Computed values

r²SCAN+rVV10 gives rhombohedral La2RhSe (R-3m, rhombohedral) a plasma frequency of 3.60 eV, a rms Fermi velocity of 4.70 ×10⁵ m/s, a resistivity times mean free path of 18.8 ×10⁻¹⁶ Ω m², a lowest plasma frequency of 3.53 eV, a highest plasma frequency of 3.74 eV and a resistivity times mean free path along best axis of 16.0 ×10⁻¹⁶ Ω m².
In experiments on CuAlSe2 (I-42d), the volume is 21.54 Å³/atom (diffraction). DFT (LDA) predicts that chalcopyrite CuAlSe2 has a volume of 21.2 Å³ per atom.
DFT (r2SCAN) predicts that tetragonal CaIn2O (P4/nmm, tetragonal) (non-spin-polarized) has a calculated band gap of 0.00 eV.
DFT (r2SCAN) gives the NiSi/c-BN(001) contact an interface energy of 3.69 J/m².
GAM predicts that orthorhombic Hf4InGe (Cmmm, orthorhombic) has a density of states within about 0.2 eV of the Fermi level of 0.516 states/eV per atom.
r²SCAN with spin–orbit coupling gives mobile holes (h⁺) in rhombohedral SrLaAsTe (R3m, rhombohedral) (remark: The undoped crystal's own electrons and holes change the coefficient by 10 μV/K or more up to 10¹⁸ per cm³ at 900 K, and the second set's often at heavier doping and lower temperature too. Those values hang on the gap, and on giving electrons and holes the same relaxation time. r2SCAN usually makes a gap too narrow. HSE06 gives these bands a gap of 1.12 eV) a Seebeck coefficient at 300 K (doping 1e+18 per cm³) of 419 μV/K, a Seebeck coefficient at 300 K (doping 1e+19 per cm³) of 236 μV/K, a Seebeck coefficient at 300 K (doping 1e+20 per cm³) of 106 μV/K and a Seebeck coefficient at 300 K (doping 1e+21 per cm³) of 36 μV/K.
r²SCAN+rVV10 with HSE06 band edges gives YNiSb(110) covered by tetragonal ZrO2(100) a valence offset (film less substrate) of -4.55 eV and a conduction offset (film less substrate) of 0.739 eV.
HSE06 with spin–orbit coupling gives mobile holes (h⁺) in orthorhombic LiSbO3 (Pnna, orthorhombic) a highest power factor over relaxation time (300 K) of 9.3 ×10¹⁰ W/(m K² s), a highest power factor over relaxation time (600 K) of 19 ×10¹⁰ W/(m K² s) and a highest power factor over relaxation time (900 K) of 24 ×10¹⁰ W/(m K² s).